Simulation summary

* orthorhombic Au₂CuGa₂ in Cmc2₁, orthorhombic: r2SCAN meta-GGA energy above the convex hull 49 meV atom⁻¹, cohesive energy E_c 3.41 eV atom⁻¹, DOS(E_F) 0.24 per eV per atom, bare Sommerfeld coefficient 2.75 mJ/(mol K²), crystal density 12.35 g/cm³, formation energy E_f calculated with spin–orbit coupling (SOC) -0.145 eV atom⁻¹
* orthorhombic BaCu₃Rh₂ in Cmcm, orthorhombic: r2SCAN meta-GGA energy above the convex hull 38 meV atom⁻¹, cohesive energy E_c 4.16 eV atom⁻¹, DOS(E_F) 0.48 per eV per atom, bare Sommerfeld coefficient 6.84 mJ/(mol K²), crystal density 8.09 g/cm³
* Ta3As in C2/c: r2SCAN meta-GGA energy above the convex hull 11 meV atom⁻¹, cohesive energy E_c 7.08 eV atom⁻¹, DOS(E_F) 0.51 per eV per atom, bare Sommerfeld coefficient 4.84 mJ/(mol K²), crystal density 14.98 g/cm³, formation energy E_f calculated with spin–orbit coupling (SOC) -0.408 eV atom⁻¹
* Pb2PtPuO6 in C2/m: r²SCAN+U energy above the convex hull 149 meV atom⁻¹, DOS(E_F) 0.11 per eV per atom, bare Sommerfeld coefficient 2.6 mJ/(mol K²), crystal density 10.16 g/cm³, DOS(E_F) (with SOC) 0.18 per eV per atom
* Al2AsSb in R3m: r2SCAN meta-GGA entropy at 298.15 K 117.08 J/(mol K)
* Pd3InBi2 in Cmcm: r2SCAN meta-GGA energy above the convex hull 36 meV atom⁻¹, cohesive energy E_c 3.57 eV atom⁻¹, DOS(E_F) 0.46 per eV per atom, bare Sommerfeld coefficient 6.54 mJ/(mol K²), crystal density 10.86 g/cm³, formation energy E_f calculated with spin–orbit coupling (SOC) -0.322 eV atom⁻¹
* wurtz-kesterite CoLi₂S₄Sn: r2SCAN meta-GGA constant-volume heat capacity (Cv, 50 K) 40.8 J/(mol K), constant-volume heat capacity (Cv, 100 K) 90.4 J/(mol K), constant-volume heat capacity (Cv, 200 K) 152.0 J/(mol K), constant-volume heat capacity (Cv, 298 K) 175.2 J/(mol K), constant-volume heat capacity (Cv, 600 K) 192.8 J/(mol K), constant-volume heat capacity (Cv, 1000 K) 196.8 J/(mol K)
* tetragonal Ag₄La₅Ni in P4/mmm, tetragonal: r2SCAN meta-GGA energy above the convex hull 33 meV atom⁻¹, cohesive energy E_c 3.81 eV atom⁻¹, DOS(E_F) 0.87 per eV per atom, bare Sommerfeld coefficient 20.6 mJ/(mol K²), crystal density 7.42 g/cm³
* trigonal CrMnS₄ in P-3m1, trigonal, (2+2) SL: PBEsol+DMFT electronic specific heat coefficient 20.016 mJ/(mol K²)
* monoclinic GeSnSr₂ in P2₁/m, monoclinic: r2SCAN meta-GGA energy above the convex hull 14 meV atom⁻¹, cohesive energy E_c 3.43 eV atom⁻¹, DOS(E_F) 0.33 per eV per atom, bare Sommerfeld coefficient 3.08 mJ/(mol K²), crystal density 4.78 g/cm³, formation energy E_f calculated with spin–orbit coupling (SOC) -0.745 eV atom⁻¹
* CsPdNpSe3 in Cmcm: r²SCAN+rVV10 cohesive energy E_c 4.35 eV atom⁻¹, DOS(E_F) 0.43 per eV per atom, bare Sommerfeld coefficient 6.06 mJ/(mol K²), crystal density 6.89 g/cm³, formation energy E_f calculated with spin–orbit coupling (SOC) -1.307 eV atom⁻¹
* tetragonal Cu₅Zn₄ in I4/mmm, tetragonal: r2SCAN meta-GGA energy above the convex hull 22 meV atom⁻¹, cohesive energy E_c 2.90 eV atom⁻¹, DOS(E_F) 0.27 per eV per atom, bare Sommerfeld coefficient 5.67 mJ/(mol K²), crystal density 8.63 g/cm³
* monoclinic BPt₅Y₂ in Cm, monoclinic: r2SCAN meta-GGA energy above the convex hull 65 meV atom⁻¹, cohesive energy E_c 6.38 eV atom⁻¹, DOS(E_F) 0.21 per eV per atom, bare Sommerfeld coefficient 4.00 mJ/(mol K²), crystal density 13.34 g/cm³, formation energy E_f calculated with spin–orbit coupling (SOC) -0.988 eV atom⁻¹
* rhombohedral Ca₂Ni₇ in R-3m, rhombohedral: r2SCAN meta-GGA energy above the convex hull 0.0 meV atom⁻¹, cohesive energy E_c 4.19 eV atom⁻¹, DOS(E_F) 0.72 per eV per atom, bare Sommerfeld coefficient 15.21 mJ/(mol K²), crystal density 6.51 g/cm³
* rhombohedral BMgPt₃ in R-3m, rhombohedral: r2SCAN meta-GGA energy above the convex hull 24 meV atom⁻¹, cohesive energy E_c 5.60 eV atom⁻¹, DOS(E_F) 0.19 per eV per atom, bare Sommerfeld coefficient 2.20 mJ/(mol K²), crystal density 14.08 g/cm³, formation energy E_f calculated with spin–orbit coupling (SOC) -0.575 eV atom⁻¹
* cubic KNa₂Sb in Fm-3m, cubic: r²SCAN+rVV10 constant-volume heat capacity (Cv, 50 K) 46.4 J/(mol K), constant-volume heat capacity (Cv, 100 K) 78.8 J/(mol K), constant-volume heat capacity (Cv, 200 K) 93.6 J/(mol K), constant-volume heat capacity (Cv, 298 K) 96.8 J/(mol K), constant-volume heat capacity (Cv, 600 K) 99.2 J/(mol K), constant-volume heat capacity (Cv, 1000 K) 99.6 J/(mol K)
* cubic As₂Pd in Pa-3, cubic: r2SCAN meta-GGA constant-volume heat capacity (Cv, 50 K) 15.6 J/(mol K), constant-volume heat capacity (Cv, 100 K) 43.2 J/(mol K), constant-volume heat capacity (Cv, 200 K) 64.2 J/(mol K), constant-volume heat capacity (Cv, 298 K) 69.6 J/(mol K), constant-volume heat capacity (Cv, 600 K) 73.5 J/(mol K), constant-volume heat capacity (Cv, 1000 K) 74.4 J/(mol K)
* amorphous Al₀.₅Si₀.₅O₁.₅₄₈N₀.₁₃₅: r²SCAN+rVV10 (remark: a learned potential made the glass) vibrational entropy at 300 K 1.61 k_B per atom, phonon zero-point energy 98.7 meV atom⁻¹
* hexagonal Ni₃Pd in P6₃/mmc, hexagonal: r2SCAN meta-GGA energy above the convex hull 80 meV atom⁻¹, cohesive energy E_c 4.44 eV atom⁻¹, DOS(E_F) 1.28 per eV per atom, bare Sommerfeld coefficient 12.04 mJ/(mol K²), crystal density 9.97 g/cm³
* rock-salt BaS in Fm-3m, cubic: r²SCAN+rVV10 vibrational entropy S_vib at T = 50 K 10.6 J/(mol K), vibrational entropy S_vib at T = 100 K 30.2 J/(mol K), vibrational entropy S_vib at T = 200 K 59.2 J/(mol K), vibrational entropy S_vib at T = 298 K 78.0 J/(mol K), vibrational entropy S_vib at T = 600 K 112.2 J/(mol K), vibrational entropy S_vib at T = 1000 K 137.6 J/(mol K); vs expt.: standard entropy = 78.2 J/(mol K) (298.15 K, evaluated compilation)
* trigonal O₆TaTi₂ (11-20) in P-31m, trigonal, 5.0 Å slab: PBEsol+DMFT electronic specific heat coefficient 33.003 mJ/(mol K²)
* half-Heusler BiMgNi in F-43m, cubic: ab initio molecular dynamics (r²SCAN, at a learned potential's melting point) melting enthalpy ΔH_m from first-principles molecular dynamics 66.6 kJ/mol, volume change on melting 8.0 %, volume of the solid at the calculated melting point from ab initio molecular dynamics 20.98 Å3/atom, ρ_liq at the calculated T_m (AIMD) 7.13 g/cm³, liquid-phase Fermi-level DOS from first-principles molecular dynamics at the computed melting point 0.56 per eV and atom
* orthorhombic CuMnNiO₄ in Imma, orthorhombic: r²SCAN+U energy above the convex hull 50 meV atom⁻¹, DOS(E_F) 0.26 per eV per atom, bare Sommerfeld coefficient 4.27 mJ/(mol K²), crystal density 5.68 g/cm³
* monoclinic CuF₆GaRb in C2, monoclinic: r2SCAN meta-GGA constant-volume heat capacity (Cv, 50 K) 52.2 J/(mol K), constant-volume heat capacity (Cv, 100 K) 103.5 J/(mol K), constant-volume heat capacity (Cv, 200 K) 164.7 J/(mol K), constant-volume heat capacity (Cv, 298 K) 191.7 J/(mol K), constant-volume heat capacity (Cv, 600 K) 215.1 J/(mol K), constant-volume heat capacity (Cv, 1000 K) 221.4 J/(mol K)